Computed values

[DFT-r2SCAN] Zr2NiPdAu2In2 (P-4m2): plasma frequency = 4.65 eV, rms Fermi velocity = 5.93 ×10⁵ m/s, resistivity times mean free path = 14.0 ×10⁻¹⁶ Ω m², lowest plasma frequency = 4.48 eV, highest plasma frequency = 4.74 eV, resistivity times mean free path along best axis = 13.5 ×10⁻¹⁶ Ω m²
[DFT-r2SCAN] TiNb3Cr8 (P3m1): plasma frequency = 2.67 eV, rms Fermi velocity = 2.42 ×10⁵ m/s, resistivity times mean free path = 18.5 ×10⁻¹⁶ Ω m², lowest plasma frequency = 2.05 eV, highest plasma frequency = 2.94 eV, resistivity times mean free path along best axis = 16.4 ×10⁻¹⁶ Ω m²
[r2SCAN+rVV10] La6AuAs5 (C2/m): plasma frequency = 1.71 eV, rms Fermi velocity = 2.66 ×10⁵ m/s, resistivity times mean free path = 47.9 ×10⁻¹⁶ Ω m², lowest plasma frequency = 1.48 eV, highest plasma frequency = 1.88 eV, resistivity times mean free path along best axis = 42.3 ×10⁻¹⁶ Ω m²
[DFT-r2SCAN] Cu2AgZn2Al2 (C2/m): plasma frequency = 7.31 eV, rms Fermi velocity = 10.2 ×10⁵ m/s, resistivity times mean free path = 10.2 ×10⁻¹⁶ Ω m², lowest plasma frequency = 6.25 eV, highest plasma frequency = 7.84 eV, resistivity times mean free path along best axis = 8.85 ×10⁻¹⁶ Ω m²
[DFT-r2SCAN] NiAuAl2 (P4/mmm): plasma frequency = 7.12 eV, rms Fermi velocity = 10.9 ×10⁵ m/s, resistivity times mean free path = 11.0 ×10⁻¹⁶ Ω m², lowest plasma frequency = 6.92 eV, highest plasma frequency = 7.21 eV, resistivity times mean free path along best axis = 10.5 ×10⁻¹⁶ Ω m²
[DFT-r2SCAN] Y2Ga3Al2 (Cmcm): plasma frequency = 3.75 eV, rms Fermi velocity = 4.54 ×10⁵ m/s, resistivity times mean free path = 16.5 ×10⁻¹⁶ Ω m², lowest plasma frequency = 2.33 eV, highest plasma frequency = 4.86 eV, resistivity times mean free path along best axis = 10.1 ×10⁻¹⁶ Ω m²
[DFT-r2SCAN] VPd6In (P4/mmm): plasma frequency = 3.13 eV, rms Fermi velocity = 3.02 ×10⁵ m/s, resistivity times mean free path = 17.5 ×10⁻¹⁶ Ω m², lowest plasma frequency = 1.80 eV, highest plasma frequency = 3.61 eV, resistivity times mean free path along best axis = 13.7 ×10⁻¹⁶ Ω m²
[DFT-r2SCAN] Ba6NiPd2Au (R3): plasma frequency = 2.06 eV, rms Fermi velocity = 3.10 ×10⁵ m/s, resistivity times mean free path = 39.8 ×10⁻¹⁶ Ω m², lowest plasma frequency = 1.90 eV, highest plasma frequency = 2.34 eV, resistivity times mean free path along best axis = 33.2 ×10⁻¹⁶ Ω m²
[DFT-r2SCAN] Mo2Mn5SiB2 (P4/mbm): plasma frequency = 2.46 eV, rms Fermi velocity = 1.96 ×10⁵ m/s, resistivity times mean free path = 17.4 ×10⁻¹⁶ Ω m², lowest plasma frequency = 2.20 eV, highest plasma frequency = 2.91 eV, resistivity times mean free path along best axis = 12.4 ×10⁻¹⁶ Ω m²
[DFT-r2SCAN] CrFeAs (F-43m): plasma frequency = 3.78 eV, rms Fermi velocity = 4.37 ×10⁵ m/s, resistivity times mean free path = 15.5 ×10⁻¹⁶ Ω m², spin polarisation of current = 96 %; vs observed: CrFeAs (P-62m): plasma energy 0.879 eV (along c, 6 K, reflectance)
[DFT-r2SCAN] ScCuSi (P21/m): plasma frequency = 1.41 eV, rms Fermi velocity = 3.02 ×10⁵ m/s, resistivity times mean free path = 80.9 ×10⁻¹⁶ Ω m², lowest plasma frequency = 0.99 eV, highest plasma frequency = 1.82 eV, resistivity times mean free path along best axis = 52.7 ×10⁻¹⁶ Ω m²
[DFT-r2SCAN] CaZnGe (Pnma): plasma frequency = 1.64 eV, rms Fermi velocity = 4.28 ×10⁵ m/s, resistivity times mean free path = 82.7 ×10⁻¹⁶ Ω m², lowest plasma frequency = 1.37 eV, highest plasma frequency = 1.81 eV, resistivity times mean free path along best axis = 71.7 ×10⁻¹⁶ Ω m²